InAs, (110) surface slab, about 9 Å thick / r²SCAN+D3(BJ) / computed minimum direct band gap 1.069 eV
BaS3 (P-421m) / DFT-LDA / computed minimum direct band gap 1.260 eV [lab value: BaS3 (P-421m): optical gap = 2.6 eV (give or take 0.1, at room temperature, from a Tauc plot of transmittance, on a polycrystalline film)]
AlGa2PAs2 (I-4m2) / PBE+D2 / computed minimum direct band gap 1.335 eV
Li3As (P63/mmc), +3% uniaxial strain along [0001], other dimensions held / PBEsol+D3(BJ) / computed minimum direct band gap 1.792 eV
wurtzite AlN, -0.75% biaxial strain in the (0001) plane / AM05 / computed minimum direct band gap 4.192 eV [lab value: unstrained AlN (wurtzite, P63mc): band gap = 6.2 eV (298 K)]
rock-salt NaCl (Fm-3m), -1.6% uniaxial strain along [110] / HSE06@PBE / computed minimum direct band gap 6.473 eV [lab value: unstrained NaCl (NaCl structure, Fm-3m): band gap = 8.61 eV]
MoSe2, 2D sheet / PBE+D2 / computed minimum direct band gap 1.448 eV
B2AsSb (P-4m2), at 8 GPa / PBEsol+D3(BJ) / computed minimum direct band gap 0.752 eV
vacancy-ordered double perovskite PtRb2Cl6 / GLLB-SC / computed minimum direct band gap 3.293 eV
3R-InAgO2, +4.5% biaxial strain in the (0001) plane, other dimensions held / DFT (PBE) (remark: doubtful: the gap is so narrow that the bands may be crossed or inverted) / computed minimum direct band gap 0.694 eV [lab value: unstrained InAgO2 (3-layer polytype, R-3m): smallest direct gap = 3.0 eV (powder, diffuse reflectance)]
Mg2SrN2 (P-3m1), +0.8% biaxial strain in the (0001) plane / DFT (PBEsol) / computed minimum direct band gap 1.783 eV
ordered GaP0.4As0.6 (R3m) / RPBE / computed minimum direct band gap 0.443 eV [lab value: GaP0.4As0.6 (alloy, F-43m): band gap = 1.91 eV (300 K)]
AlInO3 (R3c) / PBE+D3(BJ) / computed minimum direct band gap 2.521 eV
O3-CoLiO2 / r2SCAN meta-GGA / computed minimum direct band gap 1.912 eV
Ga2S3 (Imm2), at 6 GPa / PBEsol+D3(BJ)+SOC / computed minimum direct band gap 1.485 eV [lab value: Ga2S3 (Cc) at ambient pressure: band gap = 2.8 eV]
c-BP, -1.5% uniaxial strain along [110] / GFN1-xTB (tight binding) / computed minimum direct band gap 2.997 eV [lab value: BP (F-43m): smallest direct gap = 4.25 eV (film, photo- and electroreflectance)]